DFT results

rhombohedral mercury nickel fluoride HgNiF6 in R-3, no. 148 was studied in r²SCAN+U, where its atomic volume equals 13 Å^3/atom.
Within r2SCAN, cubic rubidium chromium hydride Rb3CrH6 in Fm-3m, no. 225 is found to have a me* (DOS) of 1.7 m_e, an effective conduction band density of states (300 K) of 5.6e+19 cm^-3, a gap to the next-higher conduction band in the same spin channel of 0.31 eV and a VB1–VB2 splitting in the spin channel of the VBM of 0.00 eV.
FrLuPo2 in R-3m was studied in r²SCAN+rVV10, where its electron effective mass m* equals 0.38 m_e.
Within r²SCAN+rVV10 with HSE06 band edges, the orthorhombic Ag2O3 (010)/tetragonal BaWO4 (101) heterointerface is found to have a valence band offset ΔEv (positive if lower in BaWO4) of 1.34 eV and a conduction band offset ΔEc (positive if lower in BaWO4) of -3.18 eV.
hexagonal Mg-Ni-Al compound Mg2NiAl3 in P63/mmc, no. 194 was studied in r2SCAN, where its imaginary part of the dielectric constant due to interband transitions at 3 eV equals 18 and its imaginary part of the dielectric constant due to interband transitions at 5 eV equals 4.5.
Within HSE06, tetragonal strontium lanthanum manganese oxide SrLaMnO4 in I4mm, no. 107 is found to have a largest unsigned sphere-projected magnetic moment among manganese sites of 3.32 μ_B. As measured, SrLaMnO4 (alloy, I4/mmm) has an ordered moment of 3.06 μB (for Mn, polarized neutron scattering).
Within r²SCAN+U, triclinic lithium cobalt tungsten oxide Li2CoW2O8 in P-1, no. 2 (at 600 K) is found to have a κph ∥ a of 2.9 W/(m K), a κL along b of 2.5 W/(m K) and a LTC along the c-axis of 2.4 W/(m K).
Within HSE06+SOC, an AlSb0.125P0.875/AlSb0.25P0.75 heterostructure, pseudomorphic on AlP0.8125Sb0.1875(001) is found to have a conduction band offset ΔEc (positive if lower in AlSb0.125P0.875) of 0.0716 eV, a valence band offset ΔEv (positive if lower in AlSb0.25P0.75) of -0.276 eV, a calculated bandgap of AlSb0.125P0.875 of 1.69 eV and a calculated bandgap of AlSb0.25P0.75 of 1.48 eV.
Within r²SCAN+rVV10, monoclinic magnesium mercury sulfide Mg2HgS3 in Cc, no. 9 is found to have a bulk modulus B of 61 GPa.
Within optPBE-vdW, AgCu2O4 in P-1 (P-1 order with 67% unlike pairs) is found to have an average DOS within approximately ±0.4 eV of the Fermi level of 0.450 states/eV per atom.
Within PBEsol, orthorhombic lithium aluminate in Aem2, no. 39 is found to have a formation energy per atom of -2.7 eV atom⁻¹. In experiments on LiAlO2 (P41212), the formation enthalpy is -1190 kJ/mol (298 K, Kubaschewski's thermochemical tables).
tetragonal manganese zinc cobalt selenide MnZn2CoSe4 in P-42m, no. 111 (+1.5% uniaxial strain along [001]) was studied in HSE03, where its lowest q = 0 optical phonon frequency ν_opt (minus sign if imaginary) equals 64.62 cm⁻¹.
CaZr2F11 in Ibam was studied in HSE06, where its calculated band gap in one spin channel equals 8.46 eV.
Within r2SCAN, an orthorhombic Sr-Mg-Pd compound SrMg2Pd(010) slab in Cmcm, no. 63 (top layer Sr, then 2 Mg) is found to have a work function of 2.5 eV.
hexagonal Sr5P3F in P63/mcm, no. 193 was studied in r²SCAN+rVV10, where its convex hull distance ΔE_hull equals 0.0 meV per atom, its cohesive energy (E_coh) equals 4.16 eV atom⁻¹ and its volumetric mass density equals 4.02 g/cm^3.
Within r2SCAN, In2AlAs3 in I-4m2 is found to have a shear elastic modulus of 33 GPa and a Young's modulus of elasticity of 85 GPa.